Zn4SeSTe2 in Aem2 by DFT-PBEsol => calculated Eg (direct) 1.190 eV
BaAu2SnS2Se2 in C2, no. 5 by DFT (LDA) => calculated Eg (direct) 0.628 eV
ordered Sc0.25Al0.75N in R3m, no. 160, biaxial ε∥ = +1.5%, (0001) plane by HSEsol => calculated Eg (direct) 4.358 eV
YZnAsO in P4/nmm, on the lattice of LaZnAsO by DD-PBE0 => calculated Eg (direct) 1.606 eV; vs observed: unstrained YZnAsO (P4/nmm): band gap = 1.9 eV (optical)
TiGe3C4 in P3m1, no. 156 by DFT (LDA) => calculated Eg (direct) 1.471 eV
ordered LiCl0.5Br0.5 in P-4m2, no. 115 by DFT-PBEsol => calculated Eg (direct) 5.091 eV
AgBS2 in I-42d, no. 122, biaxial ε∥ = -1%, (001) plane by M06-HF => calculated Eg (direct) 7.883 eV
ordered Si0.5Sn0.5 in P3m1, no. 156, biaxial ε∥ = -2.25%, (0001) plane by DFT (LDA) => calculated Eg (direct) 0.497 eV
Zr2HfS2Se4 in P3m1, no. 156, biaxial ε∥ = -0.75%, (0001) plane by hybrid DFT (HSE06) => calculated Eg (direct) 1.689 eV, median optical excitation energy 4.326 eV
LaLuAl2O6 in P-3m1 by SCAN => calculated Eg (direct) 4.314 eV
RbNa2TaSe4 in I-42m, no. 121, at a pressure of 2 GPa by LC-ωPBE+SOC => calculated Eg (direct) 7.538 eV
K2Na2SnO4 in C2/m, no. 12 by rVV10 => calculated Eg (direct) 0.908 eV
ordered Hg0.4Zn0.6S in R3m, no. 160 by GW (G₀W₀@r²SCAN) => calculated Eg (direct) 1.491 eV
Cd7HgS7Se in R3m, no. 160, +2% strain applied along the [0001] axis by hybrid DFT (HSE06) => calculated Eg (direct) 1.031 eV
MnSiO3 (manganese(II) metasilicate) in R-3, no. 148, using the MnGeO3 cell parameters by hybrid DFT (HSE06) => calculated Eg (direct) 4.724 eV, largest atomic spin magnetic moment 4.399 μ_B
Mg2BeS3 in Cc, no. 9, shear strain of +4.5% between the [010] and [001] directions by DFT-PBEsol => calculated Eg (direct) 3.412 eV
Ca3BeN2O in P4/mmm, no. 123, using the Sr3BeN2O cell parameters by DFT (r2SCAN) => calculated Eg (direct) 1.286 eV
BaTa2O6 in P-31m by mBJ => calculated Eg (direct) 5.919 eV; vs observed: BaTa2O6 (tetragonal, P4/mbm): band gap = 3.8 eV
Mg2AsH in R-3m, no. 166, using the Mg2PH cell parameters by hybrid DFT (HSE06) => calculated Eg (direct) 3.286 eV
Al4GeO8 in C2/m, no. 12 by DFT-PBEsol => calculated Eg (direct) 3.946 eV
MgY2GeN4 in I-42m, no. 121 by B3LYP => calculated Eg (direct) 3.604 eV
K2H2Se in C2/c, no. 15 by DFT (r2SCAN) (remark: doubtful: this method may have relaxed the cell to another structure than the given one) => calculated Eg (direct) 3.889 eV
ordered In0.5Sc0.5N in P-3m1, no. 164 by hybrid DFT (HSE06) => calculated Eg (direct) 2.086 eV
MgCuCl3 in R-3, no. 148 by B3LYP => calculated Eg (direct) 4.772 eV